Computed values

Compound & Space group & System & Functional & Remark & Highest Γ-point phonon frequency [cm^-1] & experimental value \\
\hline
Rh2O3(II)-type Ga2O3 & - & +1% strain applied along the [001] axis & DFT (PBEsol) & without LO-TO splitting & 696 & Ga2O3 (C2/m): highest zone-centre phonon 767 cm⁻¹ (at room temperature, by Raman scattering, on a single crystal) \\
Ca2BiSb2 & Immm & - & DFT (PBEsol) & without LO-TO splitting & 186 & - \\
GaAlS2 & P-6m2 & - & PET-OMAD-S+D3(BJ) (machine-learned potential) & without LO-TO splitting & 502 & - \\
Ba2Ta2TeO10 & Pbca & - & DFT (r2SCAN) & without LO-TO splitting & 873 & - \\
LaZn3Si & I4mm & - & hybrid DFT (HSE06) & without LO-TO splitting & 310 & - \\
RbGaH2AsO4F3 & C2/c & - & DFT (r2SCAN) & without LO-TO splitting & 3224 & - \\
LuHOSe & P21/m & - & DFT (PBEsol) & without LO-TO splitting & 3441 & - \\
MgAgAs & P4/nmm & in the MgAgSb lattice & DFT (r2SCAN) & without LO-TO splitting & 197 & - \\
NiPd5Ag2 & P2/m & in the Pd5PtAg2 lattice & DFT (PBEsol) & without LO-TO splitting & 224 & - \\
MgY3Al2 & P4/mmm & - & hybrid DFT (HSE06) & without LO-TO splitting & 235 & - \\
ZrNi5 & Cmmm & +1.6% uniaxial strain along [010] & EAM (force field) & without LO-TO splitting & 315 & - \\
AlB2N2P & I-4m2 & under 10 GPa pressure & DFT (PBEsol) & without LO-TO splitting & 972 & - \\
Te & P3121 & -0.5% strain applied along the [0001] axis & hybrid DFT (HSE06) & without LO-TO splitting & 158 & unstrained Te (P3221): highest zone-centre phonon 141 cm⁻¹ (Raman at room temperature) \\
InTaO4 & Cmmm & - & DFT (r2SCAN) & without LO-TO splitting & 812 & InTaO4 (P2/c): highest zone-centre phonon 829 cm⁻¹ (powder, Raman scattering) \\
GaCl & Cmcm & -0.8% strain applied along the [001] axis & PET-OMat-S+D3(BJ) (machine-learned potential) & doubtful: it relaxed to a cell whose proportions differ from the given one's by over 8%; without LO-TO splitting & 322 & - \\
CoNiFe & Imm2 & - & DFT (PBEsol) & without LO-TO splitting & 273 & - \\
MgCdZn2S4 & I-42m & - & DFT (r2SCAN) & without LO-TO splitting & 372 & - \\
YInO3 & P63/mmc & in the LaInO3 lattice & hybrid DFT (HSE06) & without LO-TO splitting & 584 & unstrained YInO3 (P63cm): highest zone-centre phonon 611 cm⁻¹ (powder, 295 K, Raman) \\
Co3Pt2PdNi6 & Pmm2 & - & SevenNet-l3i5 (machine-learned potential) & without LO-TO splitting & 280 & - \\
ZnAl4S7 & Pmn21 & - & r2SCAN+rVV10 & without LO-TO splitting & 535 & - \\
Nb4MoSi3 & I4/mcm & - & SevenNet-l3i5 (machine-learned potential) & without LO-TO splitting & 398 & - \\
NaPVO4 & I-4 & - & DFT (PBEsol) & without LO-TO splitting & 967 & - \\
Cu2CdSiTe2S2 & Fmm2 & - & DFT (r2SCAN) & without LO-TO splitting & 437 & - \\
Nb5Ag & Cmmm & uniaxial ε_[100] = +3%, ε⊥ = 0 & DFT (PBEsol) & without LO-TO splitting & 223 & - \\
Ag2CdBr2I2 & P1 & - & PET-OMat-S (machine-learned potential) & without LO-TO splitting & 156 & - \\
Ag2Sc2TiS6 & P-31m & - & DFT (r2SCAN) & without LO-TO splitting & 341 & - \\
Co5Al4Si & P4/mmm & - & MACE-MPA-0 (machine-learned potential) & without LO-TO splitting & 385 & - \\
CaY3Ti4O12 & P1 & - & r2SCAN+U & without LO-TO splitting & 672 & - \\
EuAl3(BO3)4 & C2 & - & DFT (r2SCAN) & without LO-TO splitting & 1373 & - \\
FeB2 & Pmmn & - & DFT (PBEsol) & without LO-TO splitting & 856 & - \\
HfAg5 & P4/mmm & - & MACE-MPA-0 (machine-learned potential) & without LO-TO splitting & 146 & - \\
CuV4O11 & Cm & - & DFT (r2SCAN) & has imaginary modes; without LO-TO splitting & 1006 & - \\